First-principles data

1. triiron boride (space group I-42m): SOGGA net spin moment 1.33 μB/atom
2. La2ScP3 (space group P-3m1): DFT-r2SCAN plasma frequency ωp 1.02 eV, square root of the mean-square Fermi velocity 3.98 ×10⁵ m/s, ρ0λ product 197 ×10⁻¹⁶ Ω m², minimum plasma frequency 1.00 eV, ħω_p (max) 1.06 eV, ρλ along the most favorable axis 187 ×10⁻¹⁶ Ω m²
3. BaScAgTeSe2 (space group Cmc21): DFT-r2SCAN static relative permittivity 21.6
4. LiBaLaCl6 (space group P-31c): r2SCAN+rVV10 band center ε_3p − E_VBM of occupied Cl states -0.83 eV
5. Y2CoGeO6 (space group P21/c), at 600 K: r2SCAN+U wavenumber below which modes carry 50% of the heat in a polycrystal with 100 nm grains 83 cm⁻¹, wavenumber below which modes carry 90% of the heat in a polycrystal with 100 nm grains 275 cm⁻¹
6. HgCd3Se4 (space group Pmn21), Cd on Hg's site, in the growth that favours it most: r2SCAN+rVV10 with HSE06 band edges energy of defect formation with the Fermi level at the gap centre -0.09 eV
7. Mg2Sc3CrS8 (space group R-3m): DFT-r2SCAN main component Vzz of the EFG tensor at Mg 0.115 ×10²¹ V/m², electric field gradient asymmetry η at the magnesium nucleus 0.00, Mg NQCC (absolute value) 0.551 MHz, highest nuclear quadrupole resonance frequency of magnesium 0.165 MHz, main component Vzz of the EFG tensor at Sc 0.86 ×10²¹ V/m², electric field gradient asymmetry η at the scandium nucleus 0.38
8. Zr9C2N4 (space group P-3c1): DFT-r2SCAN DOS spin polarization at EF -12 %
9. CsLaHgTe3 (space group Cmcm): r2SCAN+rVV10 average volume per atom 38.9 Å3/atom
10. Ca2AgO2(AsO4) (space group Cmc21): DFT-r2SCAN bulk modulus B 52 GPa
11. La8AsSe4S3 (space group R-3m): r2SCAN+rVV10 band center ε_4p − EF of occupied As states -2.79 eV, number of electrons in occupied 4p states per Se atom 4.5, band center ε_4p − EF of occupied Se states -4.27 eV, number of electrons in occupied 3p states per S atom 4.5, band center ε_3p − EF of occupied S states -4.72 eV
12. Y6CTe5 (space group C2/m): r2SCAN+rVV10 number of electrons in occupied 4d states per Y atom 2.1, number of electrons in occupied 2p states per C atom 3.3, band center ε_2p − EF of occupied C states -2.66 eV, number of electrons in occupied 5s states per Te atom 1.6, band center ε_5s − EF of occupied Te states -12.50 eV, number of electrons in occupied 5p states per Te atom 4.6
13. WNi12Zn3 (space group P4/mmm): DFT-r2SCAN bulk modulus B 209 GPa
14. Cu2HfS3 (space group P21/m): r2SCAN + SOC (remark: The undoped crystal's own electrons and holes change the coefficient by 10 μV/K or more up to 10¹⁸ per cm³ at 600 K and up to 10¹⁹ at 900 K, and the second set's often at heavier doping and lower temperature too. Those values hang on the gap, and on giving electrons and holes the same relaxation time. r2SCAN usually makes a gap too narrow) intrinsic S at T = 600 K (DOS scattering model) 345 μV K⁻¹, intrinsic S at T = 900 K (DOS scattering model) 99 μV K⁻¹
15. amorphous Ga40O60 (at.%), point defect La_Ga: DFT-HSE06 (remark: this method missed its lab check; a learned potential made the glass; only 3 of 6 sites gave a value) σ[ε_vert(+1→0) − E_VBM] over sites 0.41 eV
16. Ag2AlF5 (space group Immm), at a temperature of 300 K: DFT-r2SCAN median phonon group velocity (heat-carrying modes, minimum-κ direction) 1.4 km s⁻¹, median phonon scattering time for heat-carrying modes in the direction of poorest heat conduction 2.4 ps
17. C (110) (diamond structure)–Nb (110) interface: r2SCAN+rVV10 interfacial distance 1.85 Å
18. K2CaV2O7 (space group P-1), conduction-band electrons: r2SCAN + SOC (remark: The electrons are so heavy that they may hop rather than move in bands, which the calculation assumes) thermoelectric power (TEP) at 900 K with doping of 1e+18 per cubic centimetre -828 μV K⁻¹, thermoelectric power (TEP) at 900 K with doping of 1e+19 per cubic centimetre -629 μV K⁻¹, thermoelectric power (TEP) at 900 K with doping of 1e+20 per cubic centimetre -430 μV K⁻¹, thermoelectric power (TEP) at 900 K with doping of 1e+21 per cubic centimetre -231 μV K⁻¹
19. AgIn3P2Se2 (space group P-4m2): r2SCAN + SOC (remark: The undoped crystal's own electrons and holes change the coefficient by 10 μV/K or more up to 10¹⁸ per cm³ at 600 K and up to 10¹⁹ at 900 K, and the second set's often at heavier doping and lower temperature too. Those values, of which some even have their sign reversed, hang on the gap, and on giving electrons and holes the same relaxation time. r2SCAN usually makes a gap too narrow. HSE06 gives these bands a gap of 0.92 eV) equilibrium electron-hole pair density of the undoped crystal at 300 K 6.8e+14 cm^-3, equilibrium electron-hole pair density of the undoped crystal at 600 K 2e+17 cm^-3, equilibrium electron-hole pair density of the undoped crystal at 900 K 1.8e+18 cm^-3
20. NiZnAs (space group P4/nmm): DFT-r2SCAN formation energy from the elements -0.25 eV per atom
21. disilicon dinitride oxide (space group Cmc21): r2SCAN+rVV10 G-modulus 101 GPa, Young's modulus E 239 GPa; vs measured: shear modulus = 90.6 GPa (polycrystal, 100% dense, ultrasonic pulse-echo overlap and resonance), Young's modulus = 222 GPa (ceramic, hot pressed with 5 wt% MgO, 99% dense)
22. L12 ScRh3 (111)/cubic CaS (100) interface, lattice match 2: r2SCAN+rVV10 closest atomic contact across the interface 2.47 Å, dipole-induced potential shift at the interface 1.79 eV
23. rubidium tetracyanoplatinate(100) surface (space group Imma), half a plane of Rb termination above N: DFT-r2SCAN average surface energy 0.18 J/m^2, mean direction-averaged surface stress (tensile positive) -0.3 N/m
24. K3CdF6 (space group P-1): DFT-r2SCAN calculated total gap width in the non-metallic spin channel 6.15 eV